## NaOCN in R3m, start: r²SCAN
GW (G₀W₀@r2SCAN) results
theoretical band gap: 8.2 eV

## LiI in Fm-3m, external pressure of 0.5 GPa
PBE0@PBE results
theoretical smallest direct gap: 6.070 eV
experiment: LiI (rock salt, Fm-3m) at ambient pressure: band gap 6.1 eV (mostly low-temperature values)

## HfSn3O8 in P-42m, external pressure of 4 GPa
SCAN results
electron effective mass: 0.26 electron masses

## H3TeCCl3 in P21/c, ε_[010] = -1%, uniaxial
PBEsol+D3 results
theoretical smallest direct gap: 2.934 eV

## Cu5Zn4Ga in C2/m
r²SCAN results
volume: 13 Å³ per atom

## YMgFe3Co in R3m
r²SCAN results
density: 6.17 g/cm³
energy above competing phases: 134 meV/atom
cohesive energy: 4.08 eV/atom
states at Fermi level: 0.89 per eV per atom

## 1-micrometre layer of AlP containing 1 × 10¹⁵ dopant atoms per cubic centimetre
VASP (PBE) results
breakdown voltage: 57.2 V
electrons' ionisation threshold: 3.20 eV

## Cs2SnBr2Cl4 in I4/mmm
derived from the RPA on the volume (on PBEsol's orbitals) results
density by the RPA: 3.95 g/cm³

## CrB-type CaSi
r²SCAN results
volume: 24 Å³ per atom
experiment: volume 24.22 Å³/atom (diffraction)

## CsCoBr3 in P63/mmc
r2SCAN+U+rVV10 results
largest atomic moment: 2.66 μB
magnetisation: 0.00 T
lead of parallel spins over the best other order: -5 meV per magnetic atom

## Pd2PtF6 in P42/mnm
r²SCAN results
density: 6.73 g/cm³
energy above competing phases: 152 meV/atom
cohesive energy: 3.36 eV/atom

## scheelite-type PbWO4 in I41/a
GGA-PBEsol results
remark: without LO-TO splitting
highest zone-center phonon: 895 cm⁻¹
experiment: highest zone-centre phonon 906 cm⁻¹ (scheelite, 300 K, Raman scattering)

## Ca2SbI in R-3m
r2SCAN+rVV10 results
magnetic moment: 0.0 μB per atom

## Ti4MnGa3 in I4/mcm, double counting: fixed, kelvin: 600
PBEsol+DMFT at 600 K with a fixed double counting, paramagnetic results
paramagnet's gap by DMFT: 0.0 eV
paramagnet's largest lasting local moment along one axis by DMFT: 2.4 μB
largest instantaneous local moment along one axis by DMFT: 3.02 μB

## TlInPb2 in R-3m
GGA-PBEsol results
resistivity at 300 K of a square wire 8 nm wide: 26.8 μΩ cm

## skutterudite SrOs4Sb12
a learned potential, Reuss's bound at 300 K, on a structure that the potential relaxed and DFT didn't results
Reuss bulk modulus at 300 K by a learned potential: 106.6 GPa